MACE-MPA-0+D3(BJ) (machine-learned potential) gives O9Pb3SnTi2 in No. 8 a formation enthalpy of -2.22 eV per atom.

PET-OMAD-S (machine-learned potential) predicts that Ag3Ge2Zn3 in No. 25 (+2.4% (001) biaxial strain) has an E_strain of 5.044 meV/atom and an average in-plane stress (σ_xx + σ_yy)/2 (tensile > 0) of 2.043 GPa.

r2SCAN+D4 predicts that As3ClSe in No. 157 has a calculated smallest direct gap of 1.36 eV.

DFT (PBE) predicts that Os2Si3Ti2W2 in No. 46 has a calculated band gap of 0.00 eV.

DFT (r2SCAN) predicts that ScTi3S6 in Cmc21 has a ρ of 3.32 g/cm³, an energy relative to competing phases of 18 meV/atom and a crystal binding energy relative to isolated atoms of 5.34 eV per atom.

hybrid DFT (HSE06) predicts that CdGaAlTe4 in I-4 has a calculated band gap of 2.07 eV.

hybrid DFT (HSE06) predicts that BiO2Tl in No. 15 has a calculated smallest direct gap of 2.77 eV.

DFT (r2SCAN) predicts that CsNb3O12SeTe in No. 173 has a ρ of 4.66 g/cm³, an energy relative to competing phases of -10 meV/atom and a crystal binding energy relative to isolated atoms of 5.51 eV per atom.

a relaxation time of 10 fs in r2SCAN with spin-orbit coupling predicts that AuKTe in No. 51 (temperature: 600, doping: 20) has a power factor S²σ at optimal electron doping at 600 K for a relaxation time of 10 fs of 12.7 μW/(cm K²) and a power factor S²σ at optimal hole doping at 600 K for a relaxation time of 10 fs of 36.8 μW/(cm K²).

HSE06@PBE predicts that beta-Li3Sb has a calculated band gap of 1.21 eV. In the lab, Li3Sb (Fm-3m) shows a band gap of 1.25 eV (β).

DFT (r2SCAN) predicts that NiPt3S4 in No. 65 has a calculated band gap of 0.25 eV.

DFT (r2SCAN) predicts that Be3Ir in No. 221 has a magnetic moment of 0.00 Bohr magnetons per atom.

DFT (PBE) gives hexagonal B2Nb a lowest q = 0 optical phonon frequency ν_opt (minus sign if imaginary) of 418.8 cm^-1.

PBEsol, from the optical spectrum gives NaSrPt in Pnma (wavelength: 633, thickness: 10) an ω_p,intra of 2.86 eV.

PBEsol+DMFT at 600 K with a fixed double counting, paramagnetic gives AlCu3F12Rb2 in No. 5 (double counting: fixed, kelvin: 600) a paramagnetic DMFT band gap of 0.0 eV, a maximum single-axis long-lived local moment of the paramagnetic phase from DMFT of 1.4 Bohr magnetons and a largest instantaneous local magnetic moment along one axis from DMFT of 1.49 Bohr magnetons.

SevenNet-l3i5 (machine-learned potential) gives CdO4Zn3 in No. 215 a lowest q = 0 optical phonon frequency ν_opt (minus sign if imaginary) of 95.13 cm^-1.

DFT (r2SCAN) predicts that As3GeTa4 in No. 25 has a formation enthalpy of -0.49 eV per atom.

hybrid DFT (HSE06) predicts that BiSbCl2 in C2/m has a calculated smallest direct gap of 1.03 eV.

r2SCAN+U gives Mg4MnO5 in No. 187 a magnetic moment of 0.00 Bohr magnetons per atom.

BLYP predicts that A15 V3Pt in Pm-3n has an electronic density of states near the Fermi level (within about 0.2 eV) of 1.595 states/eV per atom.

HSE06@PBE predicts that the (010) surface of O4SiSn in No. 65 (9.7-Å-thick slab) has a calculated band gap of 3.04 eV.

r2SCAN+U gives Ac2CoGaO6 in Fm-3m a ρ of 9.50 g/cm³ and an energy relative to competing phases of 5 meV/atom.

r2SCAN+D4 gives SbC2H2I3 in No. 166 a ρ of 4.05 g/cm³, an energy relative to competing phases of 475 meV/atom and a Fermi-level density of states of 0.00 per eV per atom.

DFT (PBE) predicts that ThSi2-type BaGe2 has a volume per atom of 28.7 Å3/atom. Measurements on it find a volume of 27.76 Å³/atom (diffraction).

DFT (r2SCAN) predicts that BEuGaS4 in No. 40 has a ρ of 4.07 g/cm³, an energy relative to competing phases of 25 meV/atom and a crystal binding energy relative to isolated atoms of 4.47 eV per atom.

Tersoff (force field) predicts that Ge3Si in No. 156 (biaxially strained by -4.5% in the (0001) plane, cell otherwise fixed) has an E_strain of 63.67 meV/atom and an average in-plane stress (σ_xx + σ_yy)/2 (tensile > 0) of -11.35 GPa.

the Bethe-Salpeter equation (on r2SCAN's bands) predicts that RbNaF2 in P4/nmm has a lowest singlet exciton binding energy from the Bethe–Salpeter equation of 1.689 eV, a splitting between the lowest singlet and the lowest bright exciton of 0.000 meV, a total oscillator strength of the first bright excitonic transition of 3.78 per nm³, a f_osc (first bright exciton, optimal polarization) of 5.7 per nm³ and an exciton singlet–triplet splitting of 212.9 meV.

hybrid DFT (HSE06) gives 6R-PbI2 in R-3m a calculated band gap of 2.94 eV. Experiment gives PbI2 (hexagonal, P-3m1) a band gap of 2.3 eV (300 K, direct).

DFT (PBEsol) gives K3LiGe4 in Pnma a formation enthalpy of -0.25 eV per atom.

r2SCAN+rVV10 gives Se2Th in No. 62 a formation enthalpy of -2.04 eV per atom.

DFT (r2SCAN) gives pyrite FeS2 in Pa-3 an electronic part of the relative permittivity (ε_el) of 15.12, a frequency of the lowest-lying optical mode of 219 cm^-1, a highest zone-centre phonon wavenumber with the longitudinal-optical (LO) correction of 448 cm^-1, a maximum principal refractive index n_max of 3.89 and an average transverse effective charge of iron of -3.50 e. Experiment gives FeS2 (Pa-3) an electronic permittivity of 19.8 (298 K).

DFT (PBE) predicts that AgF4Mn in No. 109 has a magnetic moment of 0.67 Bohr magnetons per atom.